DFT results

According to r²SCAN+rVV10, Ag₂PdGeSe₄ (I4̄) has a bulk resistivity times mean free path along the axis where the product is largest of 25.9 ×10⁻¹⁶ Ω m². At the r²SCAN level, NbV₂Ga (P4/mmm) shows a color coordinate L* of 80, a CIELAB a* (+ red, − green) of -1, a b* value of 2 and a chroma C* of 2. According to r²SCAN, Y₄Pt₃Zn (Imm2) has a mean atomic volume of 22.6 Å^3/atom. At the r²SCAN+rVV10 level, Rb3PtO2 (Pnnm) shows a cohesive energy with SOC of 3.36 eV/atom. According to GGA-PBEsol, Y₃IrCuNiAl₃ (P6̄2c) has a calculated VBM–CBM gap of 0.00 eV. According to r²SCAN+rVV10, the Fm3̄m Au(111)/Pnnm In₄Te₃(010) interface has a shortest interatomic distance across the interface of 2.68 Å and an interface dipole potential of 0.88 eV. According to r²SCAN, Cr₅CoRh₆ (Immm) has a mean atomic volume of 13.3 Å^3/atom. According to r²SCAN+rVV10 with HSE06 band edges, a missing arsenic atom in As₂SO₆ (P2₁2₁2) (remark: further charges may be stable) has an E(+/0) - E_VBM of 1.15 eV, an E_CBM - E(+/0) of 4.64 eV, an E(0/-) - E_VBM of 1.30 eV, an E_CBM - E(0/-) of 4.49 eV, an E(2-/3-) - E_VBM of 3.04 eV and an E_CBM - E(2-/3-) of 2.75 eV. According to r²SCAN+U shifted to the HSE06 gap, Fr₂MnF₆ (Fm3̄m) has a photon energy hν at the 10 per micron onset of direct absorption of 6.40 eV, an α_direct at λ = 589 nm of 0.00 per μm and a η_max of an ideal 0.5 μm thick solar cell (direct transitions only) of 0.0 %. According to r²SCAN+rVV10, LiMg₂InSe₄ (Pmn2₁) has an energy above hull (E_hull) of 13 meV atom⁻¹, a cohesive energy of 3.58 eV/atom and a D_calc of 3.88 g/cm³. According to r²SCAN, NaPdNp₂Se₄ (Cmcm) has a Fermi-level density of states g(EF) in the presence of SOC of 0.45 per eV per atom. At the r²SCAN+rVV10 level, Nb₆CoRh (Pm3̄) (superlattice, 1/1 stacking) shows a mean atomic volume of 16.5 Å^3/atom. At the HSE06 level, half-Heusler TiNiGe (uniaxial [111] strain of +1.6%) shows a calculated VBM–CBM gap of 0.80 eV. According to r²SCAN, Al substituting for Ge at the interface between GeO₂ and the Ge(001) substrate (0.78 x 10^14 cm^-2) (remark: a nearly equal site gives another shift; an idealized interface; this method failed its lab check) has an interfacial segregation energy (Ge bulk reference) of -2.94 eV. At the r²SCAN+rVV10 level, P4/nmm ZrSiS(001) on P63/mcm Mn5Ge3(10-10) shows a work of separation (WoS) of 0.50 J m⁻², a shortest interatomic distance across the interface of 2.41 Å and a Φ(ZrSiS) − Φ(Mn₅Ge₃) of -0.03 eV. At the r²SCAN level, K₂SrP₂O₆ (C2/m) shows a vib. free energy (50 K) of 72 meV atom⁻¹, a vib. free energy (100 K) of 69 meV atom⁻¹, a vib. free energy (200 K) of 57 meV atom⁻¹, a vib. free energy (298 K) of 36 meV atom⁻¹, a vib. free energy (600 K) of -62 meV atom⁻¹ and a vib. free energy (1000 K) of -246 meV atom⁻¹. According to r²SCAN+U, CuNiGe₂O₆ (C2/c) has a mean atomic volume of 10.9 Å^3/atom. At the r²SCAN+rVV10 level, the Im3̄m Na(100)/P2₁/c MoO₂(010) interface, coincidence cell 2 shows a work of separation (WoS) of 1.36 J m⁻², a shortest interatomic distance across the interface of 2.22 Å and a Φ(Na) − Φ(MoO₂) of -3.48 eV. At the r²SCAN level, ScIrCuSi₂ (I4̄m2) shows an average QTAIM atomic volume of Sc of 11.3 Å^3, an average QTAIM atomic volume of Ir of 23.3 Å^3, an average QTAIM atomic volume of Cu of 12.5 Å^3 and an average QTAIM atomic volume of Si of 14.2 Å^3. According to r²SCAN+U shifted to the HSE06 gap, LiGdMnO₃ (Cmcm) has a calculated excess of the optical onset over the energy gap of 1.92 eV, a photon energy hν at the 10 per micron onset of direct absorption of 4.89 eV, an α_direct at λ = 589 nm of 0.010 per μm and a η_max of an ideal 0.5 μm thick solar cell (direct transitions only) of 2.0 %. According to r²SCAN, La₄CoIn (C2/m) has an absorption cross section per unit volume of a small sphere in water from 400 to 700 nm of 16 μm²/μm³ and an absorption cross section per unit volume of a small sphere in water from 700 to 1350 nm of 4.7 μm²/μm³. According to r²SCAN, CaMg₁₄Ti (Pm) has a 3d orbital population per Ti atom (occupied states) of 3.3 and a centroid of the occupied Ti 3d PDOS (EF = 0) of -0.83 eV. According to r²SCAN, Fe2NiAuN (P4/mmm) has a ΔHf of -0.10 eV/atom. At the r²SCAN level, Gd₃Pd₄ (R3̄) shows a ΔHf of -0.86 eV/atom. When Gd3Pd4 (R-3) is measured, the formation enthalpy is -0.9172 eV/atom (powder, direct synthesis calorimetry). According to r²SCAN, La₂FeZn₂Ge₄ (I4/mmm) has a ΔHf of -0.46 eV/atom. At the HSE06 level, TaNb2Mo5 (I4/mmm) shows a K0 of 253 GPa. At the r²SCAN level, K₂TlF₅ (Pnma) shows a zz component of the K electric-field-gradient tensor in its principal axis system of 1.41 ×10²¹ V/m², a K-site field-gradient asymmetry parameter of 0.80, a K quadrupolar coupling magnitude of 2.06 MHz, a position of the highest-frequency peak in the potassium NQR spectrum of 1.13 MHz, a zz component of the Tl electric-field-gradient tensor in its principal axis system of -13.2 ×10²¹ V/m² and a Tl-site field-gradient asymmetry parameter of 0.39. According to MS0, FrSr₂F₅ (I4/mmm) has an electron effective mass of 0.49 m_0. According to DD-r²SCANH, In₂O₃ (R3̄) has a calculated lowest direct band-gap energy E_dir of 3.716 eV. Experimentally, In2O3 (cubic, Ia-3) has a band gap of 2.8 eV (direct). According to r²SCAN+rVV10 shifted to the HSE06 gap, K₃Rh₂Cl₉ (P6₃/mmc) has an ordinary-ray index of refraction at a wavelength of 589 nm of 1.96 and an index of refraction for c-polarized light (589 nm) of 2.01. According to r²SCAN, zirconium on the hafnium site in Hf₂WCr₃ (R3̄m) (25% Zr-doped) has a density of states within about 0.4 eV of the Fermi energy of 0.616 states/eV per atom. According to HSE06 with spin–orbit coupling, electrons as charge carriers in SiSe₂ (I4/mcm) has a peak thermoelectric power factor per relaxation time at 300 K for a thermopower magnitude of 100 μV/K or more of 3.1 ×10¹⁰ W/(m K² s) and a peak thermoelectric power factor per relaxation time at 600 K for a thermopower magnitude of 100 μV/K or more of 38 ×10¹⁰ W/(m K² s).